Q: What does LDA give for 2H-ScCuO2 (P63/mmc) (-2% uniaxial strain along [1-100])?
A: The cell volume per atom is 12.1 A^3/atom.
In experiments on unstrained ScCuO2 (P63/mmc), the volume is 12.77 Å³/atom (50 K, diffraction).

Task: estimate the r2SCAN+rVV10+SOC result for a sheet of RuS (P4/nmm) (4 layers).
Answer: density of states N(E) averaged over approximately E_F ± 0.2 eV 0.288 states/eV per atom

Task: estimate the r2SCAN+rVV10 result for rubidium scandium uranium selenide (Rb₃ScU₂Se₆) (C2/m, #12).
Answer: shortest Sc–Se bond length 2.78 Å, shortest U–Se bond length 2.95 Å and shortest Rb–Se bond length 3.37 Å

Task: estimate the r2SCAN with independent particles and G0W0's gap, at long wavelengths result for NaScGeS₄ (Pnma, #62) (gap: G0W0, wavelength: 589, thickness: 500).
Answer: zero-frequency IPA refractive index n(0) 2.27 and static birefringence Δn (IPA) 0.083

Task: estimate the r2SCAN result for Ca2GeN2 (P42/mbc).
Answer: electron occupation of the 4s subshell per germanium atom 1.3, normalized first moment of the occupied Ge 4s projected density of states about E_F -9.06 eV, electron occupation of the 4p subshell per germanium atom 2.1, normalized first moment of the occupied Ge 4p projected density of states about E_F -3.70 eV, electron occupation of the 2p subshell per nitrogen atom 4.6 and normalized first moment of the occupied N 2p projected density of states about E_F -2.60 eV

Q: What does HSE06 give for potassium chromium selenide (KCrSe₂) (R-3m, #166)?
A: The calculated band gap is 1.63 eV.

Q: What does r2SCAN give for the (20-21) surface of CaLaZn₁₀ intermetallic (P6/mmm, #191)?
A: The specific surface energy is 1.09 J m⁻².

Q: What does r2SCAN give for NbV2Pt (P42/mmc)?
A: The main component V_zz of the EFG tensor at Nb is 12.0 ×10²¹ V/m², the η_Q(Nb) is 0.01, the magnitude of the Nb quadrupole coupling constant is 92.5 MHz, the highest pure quadrupole resonance frequency of niobium is 15.4 MHz, the main component V_zz of the EFG tensor at V is 1.31 ×10²¹ V/m² and the η_Q(V) is 0.49.